First-principles data

GePtO$_{4}$ (I4$_{1}$md, no. 109) | PBEsol | electron effective mass 0.44 m_0
Y10Ge3Sb3 (P-62m) | r2SCAN | wavelength of the dip in reflectivity 520 nm | reflectance at the dip minimum 38 %
Pt$_{2}$B (Pnnm, no. 58) | HSE06 | compression modulus 244 GPa
Tl$_{3}$InSb$_{2}$Te$_{2}$Se$_{4}$ (P3m1, no. 156) | r2SCAN | formation energy from the elements -0.41 eV per atom
CuSc3O6 (Ia-3) | r2SCAN | largest local moment 1.00 Bohr magnetons | net magnetization 0.00 T | magnetic energy difference ΔE = E$_{other}$ − E$_{FM}$ (lowest-energy other order) -9 meV per magnetic atom
BaMg$_{2}$PtZn (I4mm, no. 107) | r2SCAN | calculated fundamental gap including spin–orbit effects 0.00 eV
Al$_{2}$TeSe$_{4}$ (I4/m, no. 87), temperature: 300, mass of: Al, mass: 114.8 | Boltzmann equation in r2SCAN+rVV10, with Al's mass set to 114.8 | κ$_{l}$,avg (300 K, BTE, r2SCAN, mass of one element modified) 4.91 W/m·K | phonon thermal conductivity κ$_{ph}$ in the highest-κ direction at 300 K, from the Boltzmann equation with r2SCAN and a modified mass for one element 6.55 W/m·K | smallest principal component of the lattice thermal conductivity tensor at 300 K from the Boltzmann transport equation with r²SCAN and a modified mass for one element 4.09 W/m·K | κ$_{lat}$ anisotropy ratio (max/min) at 300 K from the r2SCAN phonon BTE with mass substitution on a single element 1.60 | mean phonon thermal conductivity of the isotopically pure crystal at 300 K from the Boltzmann transport equation in r2SCAN, with the mass of one element altered 5.00 W/m·K | mean phonon Γ/ω at 300 K (r2SCAN BTE, atomic mass of one species altered) 1.08 %
VFe$_{4}$Ni$_{15}$ (P4/mmm, no. 123) | r2SCAN | V 3d orbital occupancy per atom 4.0 | occupied V 3d band centre relative to E$_{F}$ -2.85 eV | Fe 3d orbital occupancy per atom 6.6 | occupied Fe 3d band centre relative to E$_{F}$ -3.87 eV | Ni 3d orbital occupancy per atom 8.8 | occupied Ni 3d band centre relative to E$_{F}$ -2.48 eV
alpha-AgGaO2 (R-3m), -3% uniaxial strain along [0001] | PBEsol | volume per atom 11.8 Å³ per atom [measured: unstrained AgGaO2 (Pna21): volume = 13.59 Å³/atom (293 K, diffraction)]
Y2Ag3Ga (Pmm2) | r2SCAN (remark: metallic, and in good metals electrons carry most of the heat) | B/G ratio 2.76 | longitudinal wave velocity 3.94 km/s | sound velocity v$_{T}$ (shear mode) 1.95 km/s | mean acoustic wave velocity 2.19 km/s | θ$_{D}$ 234 K | minimum lattice thermal conductivity 0.56 W/m·K
LiPa3O8 (Pm-3m) | r2SCAN | shear modulus 83 GPa | Young's modulus of elasticity 217 GPa
Ba$_{2}$Mn$_{2}$O$_{5}$ (Pbam, no. 55) | r2SCAN+U shifted to the HSE06 gap | index of refraction along a at a wavelength of 589 nm 2.38 | n$_{b}$(589 nm) 2.39 | index of refraction along c at a wavelength of 589 nm 2.34